1. C10H14O2 (space group Cc): HSE calculated E_g (direct) 6.02 eV, calculated energy gap including spin-orbit interaction 6.02 eV
2. Na3FeIn2O6 (space group C2/m): HSE calculated E_g (direct) 3.66 eV
3. In6S7 (space group P21/m): RPBE calculated E_g (direct) 0.63 eV; vs experiment: band gap 0.93 eV (optical band-edge spectroscopy)
4. FeSb2O4 (space group P42/m): HSE calculated E_g (direct) 1.48 eV, calculated energy gap including spin-orbit interaction 1.45 eV
5. alpha-iron tetraphosphide: HSE calculated E_g (direct) 2.10 eV; vs experiment: band gap 0.32 eV (monoclinic, 300 K, thermal gap, twice the resistivity activation energy, resistivity vs temperature)
6. Rb2SnO2 (space group P212121): HSEsol calculated E_g (direct) 2.97 eV, calculated energy gap including spin-orbit interaction 2.97 eV, density ρ 4.50 g/cc, formation energy with respect to competing phases -13 meV/atom
7. ilmenite-type zinc metasilicate (space group R-3): HSE calculated E_g (direct) 6.15 eV, density ρ 5.24 g/cc, formation energy with respect to competing phases 142 meV/atom; vs experiment: density 5.253 g/cm³ (ilmenite, X-ray density, powder X-ray diffraction)
8. Ca2ZrF8 (space group I-42m): HSE calculated E_g (direct) 8.90 eV, calculated energy gap including spin-orbit interaction 8.90 eV
9. C14H12O2Se (space group C2/c): r2SCAN+rVV10 calculated E_g (direct) 4.07 eV
10. Na2Ti3O7 (space group P21/m): HSE calculated E_g (direct) 4.90 eV, density ρ 3.46 g/cc, formation energy with respect to competing phases -1 meV/atom; vs experiment: optical gap 3.7 eV (pristine, undoped, UV-vis diffuse reflectance), density 3.507 g/cm³
11. ZnAlSbTe (space group Pmn21): HSE calculated E_g (direct) 2.14 eV
12. GdBiS3 (space group Pnma): HSE calculated E_g (direct) 2.51 eV
13. Tl2MnIn2Cl6 (space group C2/m): r2SCAN+U+rVV10 calculated E_g (direct) 2.05 eV, calculated energy gap including spin-orbit interaction 1.98 eV
14. PbInVCl6 (space group P312): HSE calculated E_g (direct) 1.84 eV, calculated energy gap including spin-orbit interaction 1.82 eV
15. LaSeS (space group P4bm): r²SCAN calculated E_g (direct) 0.85 eV
16. Ba7B4Se13 (space group C2/c): HSE calculated E_g (direct) 2.93 eV, calculated energy gap including spin-orbit interaction 2.81 eV
17. ilmenite sodium antimonate, nonmagnetic calculation: r²SCAN calculated E_g (direct) 3.78 eV; vs experiment: NaSbO3 (ilmenite, R-3): band gap 3.6 eV
18. BaLa2CrO5 (space group Immm): HSE calculated E_g (direct) 1.28 eV
19. chalcopyrite cadmium germanium arsenide (space group I-42d): HSE06+D3 calculated E_g (direct) 0.70 eV, density ρ 5.73 g/cc, formation energy with respect to competing phases -11 meV/atom; vs experiment: band gap 0.57 eV, density 5.6 g/cm³ (chalcopyrite, 298 K, crystalline)
20. Cs4NaSnWO3F9 (space group R3m): HSE calculated E_g (direct) 5.24 eV, calculated energy gap including spin-orbit interaction 5.24 eV
21. KTlPtF6 (space group P-31c): HSE calculated E_g (direct) 4.32 eV, calculated energy gap including spin-orbit interaction 4.16 eV, calculated minimum direct band gap with spin-orbit coupling 4.28 eV
22. ZnGeClF3 (space group P213): HSE calculated E_g (direct) 5.53 eV, density ρ 2.72 g/cc, formation energy with respect to competing phases 41 meV/atom
23. Rb3Ce3ZrS8 (space group R-3m): HSE calculated E_g (direct) 2.52 eV
24. Tl3Nd2AcTe6 (space group C2/m): HSE (remark: 4f levels left out) calculated E_g (direct) 2.05 eV, calculated energy gap including spin-orbit interaction 1.08 eV, calculated minimum direct band gap with spin-orbit coupling 1.86 eV
25. Ca3Nb2O8 (space group Cmce): HSE calculated E_g (direct) 6.24 eV, density ρ 3.64 g/cc, formation energy with respect to competing phases 36 meV/atom; vs experiment: Ca3Nb2O8 (phase not stated): density 4.23 g/cm³
26. ordered Ba2.5Sr0.5Sb2 (space group C2/m): HSE calculated E_g (direct) 0.58 eV, calculated energy gap including spin-orbit interaction 0.24 eV, calculated minimum direct band gap with spin-orbit coupling 0.55 eV
27. diopside (calcium magnesium metasilicate) (space group C2/c): PBE+D3 calculated E_g (direct) 5.17 eV
28. TlMnCl4 (space group Cccm): HSE calculated E_g (direct) 1.43 eV, calculated energy gap including spin-orbit interaction 1.42 eV
29. Li11AuMo6O24 (space group P1): HSE calculated E_g (direct) 4.54 eV, calculated energy gap including spin-orbit interaction 4.33 eV, density ρ 3.47 g/cc, formation energy with respect to competing phases 29 meV/atom
30. KNa5AlAs3 (space group P21/c): HSE calculated E_g (direct) 1.11 eV
31. calcium hexafluorotitanate (space group Fm-3m): HSE calculated E_g (direct) 7.06 eV, calculated energy gap including spin-orbit interaction 7.04 eV
32. AlMo2N5 (space group P-3): r²SCAN calculated E_g (direct) 0.43 eV